Simulation summary

Ca3RuInP4 (Cmc21, orthorhombic) by r2SCAN -> cell volume per atom 22.4 Å3/atom
Ca2Co3Au (R-3m, rhombohedral), -1% biaxial strain in the (10-10) plane by PBEsol -> cell volume per atom 16.0 Å3/atom
Pb6S3Se2Te (P3m1) by HISS -> cell volume per atom 35.7 Å3/atom
AuSnAs (P3m1, trigonal) by rMS-RPBEl -> cell volume per atom 21.8 Å3/atom
Rb2KInBr4 (P2/m, monoclinic) by PBEsol -> cell volume per atom 37.4 Å3/atom
Zr2Pt2GaBi (I-42d) by r²SCAN+D3(BJ)-ATM -> cell volume per atom 21.2 Å3/atom
Zr5Se8Te2 (P3m1, trigonal) by r²SCAN+rVV10 -> cell volume per atom 26.7 Å3/atom
La2AuO2 (I4/mmm, tetragonal) by PBEsol -> cell volume per atom 20.5 Å3/atom
AlC (R-3m, rhombohedral) by r²SCAN+rVV10 -> cell volume per atom 11.4 Å3/atom
Ru6Al2GaB6 (C2/m, monoclinic) by PBEsol -> cell volume per atom 10.5 Å3/atom
CsKBiF6 (P3m1) by SevenNet-0 (machine-learned potential) -> cell volume per atom 20.4 Å3/atom
VNi2Zn (P4/mmm, tetragonal) by r²SCAN+rVV10 -> cell volume per atom 11.5 Å3/atom
CuCr3(PO4)4 (Pm) by r²SCAN+U -> cell volume per atom 10.8 Å3/atom
Ca4AgAl3 (Pmm2, orthorhombic) by r2SCAN -> cell volume per atom 27.7 Å3/atom
La2Rh3 (Cmce) by r2SCAN -> cell volume per atom 21.3 Å3/atom
Cd2SeTe (P3m1, trigonal) by LDA -> cell volume per atom 30.5 Å3/atom
Co3CuAl2 (P3m1, trigonal), at 1.5 GPa by MACE-MPA-0 (machine-learned potential) -> cell volume per atom 11.9 Å3/atom
Ag4MoO5 (I-4) by r²SCAN+U -> cell volume per atom 16.7 Å3/atom
Ba2ZrTiO6 (Fm-3m, cubic), -1.5% uniaxial strain along [111] by PBEsol -> cell volume per atom 13.4 Å3/atom
K3Er(SO4)3 (Pc, monoclinic) by r2SCAN -> cell volume per atom 14.9 Å3/atom; vs lab value: volume = 15.02 Å³/atom (diffraction)
Pb3Ge5Br16 (Cm, monoclinic) by r²SCAN+rVV10 -> cell volume per atom 32.9 Å3/atom
B5P2Bi2Sb (R3m, rhombohedral), -2.4% biaxial strain in the (11-20) plane by PET-OMat-S (machine-learned potential) -> cell volume per atom 16.0 Å3/atom
BaSnS2 (P21/c, monoclinic) by r2SCAN -> cell volume per atom 29.7 Å3/atom; vs lab value: volume = 28.57 Å³/atom (diffraction)
GaAl4Se4S4 (F-43m, cubic) by r²SCAN+rVV10 -> cell volume per atom 19.5 Å3/atom